First-principles data

| formula | space group | system | theory | remark | result | expt. |
|---|---|---|---|---|---|---|
| CuAu-ordered copper indium telluride | - | hole carriers | r²SCAN+SOC | The undoped crystal's own electrons and holes change the coefficient by 10 μV/K or more up to 10¹⁸ per cm³ at 300 K, up to 10¹⁹ at 600 K and up to 10²⁰ at 900 K, and the second set's often at heavier doping and lower temperature too. Those values, of which some even have their sign reversed, hang on the gap, and on giving electrons and holes the same relaxation time. r2SCAN usually makes a gap too narrow. HSE06 gives these bands a gap of 0.63 eV | highest power factor over relaxation time (300 K) 5.0 ×10¹⁰ W/(m K² s); highest power factor over relaxation time (600 K) 17 ×10¹⁰ W/(m K² s); highest power factor over relaxation time (900 K) 37 ×10¹⁰ W/(m K² s) | - |
| monoclinic TeSe$_{5}$ | C2, monoclinic | - | r2SCAN | - | r2SCAN gap without the coupling 0.93 eV | - |
| orthorhombic Cr$_{3}$Ni$_{5}$ | Cmmm, orthorhombic | - | revTPSS | doubtful | net moment 0.31 μB/atom | - |
| Sc6TiSe8 | Fm-3m | - | r2SCAN | - | log moment slope with log volume 0.16; hydrostatic bulk modulus 78.9 GPa | - |
| orthorhombic Rh$_{4}$CuAl$_{3}$ | Pmmm, orthorhombic | - | r2SCAN | - | bulk modulus 214 GPa | - |
| orthorhombic Ta$_{13}$W$_{3}$ | Amm2, orthorhombic | - | r2SCAN | - | unscreened plasma energy of free electrons 7.33 eV; least unscreened plasma energy over polarisations 7.23 eV; lowest plasmon 22.79 eV; plasmonic quality −ε1/ε2 at 633 nm 0.03; sunlight absorbed by an opaque piece 34 %; daylight through a 10 nm film 32 % | - |
| monoclinic BaAs$_{2}$O$_{6}$ | C2/c, monoclinic | electrons in the conduction band | HSE06+SOC | - | highest power factor over relaxation time (300 K) 2.9 ×10¹⁰ W/(m K² s); highest power factor over relaxation time (600 K) 7.8 ×10¹⁰ W/(m K² s); highest power factor over relaxation time (900 K) 13 ×10¹⁰ W/(m K² s) | - |
| monoclinic C$_{10}$H$_{18}$N$_{2}$O$_{8}$Zn | P2$_{1}$/c, monoclinic | - | r²SCAN+rVV10 | - | energy of formation -0.54 eV/atom | - |
| trigonal La$_{13}$Gd$_{3}$O$_{23}$(0001) surface | P3m1, trigonal | - | r2SCAN | - | surface energy 0.75 J/m2 | - |
| orthorhombic La$_{3}$SiN | Pnma, orthorhombic | - | r²SCAN+rVV10 | - | unscreened plasma energy of free electrons 2.43 eV; least unscreened plasma energy over polarisations 2.20 eV; lowest plasmon 11.94 eV; sunlight absorbed by an opaque piece 51 %; daylight through a 10 nm film 31 %; width of hyperbolic range 0.00 eV | - |
| tetragonal Ba$_{3}$In$_{2}$O$_{6}$ | I4/mmm, tetragonal | - | GW (G0W0@r²SCAN) | - | calculated least direct gap 3.11 eV; quasiparticle weight at valence top 0.76; quasiparticle weight at conduction bottom 0.82; calculated band gap with spin-orbit coupling 2.51 eV; calculated least direct gap with spin-orbit coupling 3.08 eV | band gap 2.8 eV (tetragonal, powder) |
| rhombohedral Ti$_{2}$MnPtSb$_{2}$ | R3m, rhombohedral | - | r2SCAN | - | log moment slope with log volume 3.14; hydrostatic bulk modulus 109 GPa | - |
| cubic ytterbium stannate | Fd$\bar{3}$m, cubic | - | r2SCAN | - | sizes of spin moments (with spin-orbit coupling, Yb) 0.83 μB; net spin moment (with spin-orbit coupling) 1.84 μB per formula unit | - |
| orthorhombic MgIr$_{3}$Al$_{2}$ | Cmmm, orthorhombic | - | r2SCAN | - | field gradient Vzz (Mg) 0.50 ×10²¹ V/m²; field gradient's asymmetry (Mg) 0.14; quadrupole coupling size (Mg) 2.39 MHz; highest NQR line (Mg) 0.714 MHz; field gradient Vzz (Al) -0.46 ×10²¹ V/m²; field gradient's asymmetry (Al) 0.29 | - |
| LiCu2SbS4 | I-42m | at 300 K | r2SCAN | - | lattice thermal conductivity (a) 4.7 W/(m K); lattice thermal conductivity (b) 4.7 W/(m K); lattice thermal conductivity (c) 4.9 W/(m K) | - |
| hexagonal Y$_{8}$NiAl$_{3}$ | P6$_{3}$mc, hexagonal | - | r2SCAN | - | volume 26.1 Å³/atom | - |
| C4H12O14P2Zn | P-1 | - | r²SCAN+rVV10 | - | bulk modulus 29 GPa | - |
| orthorhombic LaPd$_{2}$Al$_{5}$ | Immm, orthorhombic | - | r2SCAN | - | quadrupole coupling size (Pd) 30.0 MHz; highest NQR line (Pd) 8.92 MHz | - |
| orthorhombic Ba$_{3}$InAs$_{3}$ | Cmce, orthorhombic | - | r²SCAN+rVV10 | - | field gradient Vzz (In) -4.13 ×10²¹ V/m²; field gradient's asymmetry (In) 0.93; quadrupole coupling size (In) 77.0 MHz; highest NQR line (In) 11.9 MHz | - |
| Zr2Ti3Si4 | P21/c | - | r2SCAN | - | calculated band gap 0.00 eV | - |
| Cs2GeCl4Br2 | I4/mmm | (100) surface, 11.1 Å film | PBEsol | - | surface energy 0.11 J/m2 | - |
| tetragonal Y$_{5}$Au$_{4}$Al(101) surface | P4/mmm, tetragonal | d$_{slab}$ = 10.5 Å | r2SCAN | - | mean distance to the nearest neighbour 2.986 Å; distance between the film's outermost nuclei 9.787 Å; shortest distance between two atoms 2.892 Å | - |
| orthorhombic FeNi | Pmmn, orthorhombic | - | r2SCAN | - | mean Bader basin volume (Fe) 11.0 Å³; mean Bader basin volume (Ni) 11.5 Å³ | - |
| monoclinic Ba$_{6}$Sc$_{2}$Ga$_{4}$O$_{15}$ | P2/c, monoclinic | - | r2SCAN | - | volume 15.4 Å³/atom | - |
| tetragonal silver(I,III) oxide | I4$_{1}$/a, tetragonal | - | r2SCAN | - | electron density of states mass 4.8 m_e; effective density of conduction states at 300 K 2.7e+20 per cm³; distance to the next conduction band 0.32 eV; hole mass 1.3 m_e; hole density of states mass 3.0 m_e; effective density of valence states at 300 K 1.3e+20 per cm³ | - |
| tetragonal AgCuAl$_{2}$Te$_{4}$ | I$\bar{4}$2m, tetragonal | F incorporated on the Te sublattice (F$_\text{Te}$), under the most favorable growth conditions for the defect | r²SCAN+rVV10 with HSE06 band edges | - | formation energy with Fermi level in mid gap 2.62 eV | - |
| monoclinic CaSc$_{2}$Se$_{4}$ | P2/m, monoclinic | hole carriers | r²SCAN+SOC | The undoped crystal's own electrons and holes change the coefficient by 10 μV/K or more up to 10¹⁸ per cm³ at 900 K, and the second set's often at heavier doping and lower temperature too. Those values hang on the gap, and on giving electrons and holes the same relaxation time. r2SCAN usually makes a gap too narrow. HSE06 gives these bands a gap of 1.42 eV | highest power factor over relaxation time (300 K) 4.2 ×10¹⁰ W/(m K² s); highest power factor over relaxation time (600 K) 13 ×10¹⁰ W/(m K² s); highest power factor over relaxation time (900 K) 25 ×10¹⁰ W/(m K² s) | - |
| hexagonal Ti$_{6}$FeP$_{2}$ | P$\bar{6}$2m, hexagonal | - | r²SCAN+SOC | - | orbital moments (spins along b, Fe) 0.007 μB | - |
| orthorhombic Rb$_{2}$SiAs$_{2}$ | Ibam, orthorhombic | - | r²SCAN+rVV10 | - | highest mode slope 9.1 cm-1/GPa; highest mode Gruneisen parameter 0.50; least Gruneisen parameter of modes from 50 cm-1 0.2; bulk modulus 23 GPa | - |
| trigonal BiGaTeO$_{6}$ | P312, trigonal | antisite Ga on the Bi sublattice (Ga$_\text{Bi}$), under the most favorable growth conditions for the defect | r²SCAN with HSE06 band edges | - | formation energy with Fermi level at valence band top (charge 0) 2.61 eV; formation energy with Fermi level at valence band top (charge -1) 5.35 eV | - |
| cubic ZnIr$_{2}$Se$_{4}$ | Fd$\bar{3}$m, cubic | - | HSE06 | - | calculated least direct gap 1.69 eV; calculated band gap with spin-orbit coupling 1.60 eV; calculated least direct gap with spin-orbit coupling 1.64 eV | - |
| orthorhombic Sr$_{2}$Pd$_{5}$Ge$_{4}$ | Cmce, orthorhombic | - | r2SCAN | - | states at the Fermi level per eV per atom of its element (Sr 4d) 0.34; states at the Fermi level per eV per atom of its element (Pd 4d) 0.26; states at the Fermi level per eV per atom of its element (Ge 4s) 0.057; states at the Fermi level per eV per atom of its element (Ge 4p) 0.42 | - |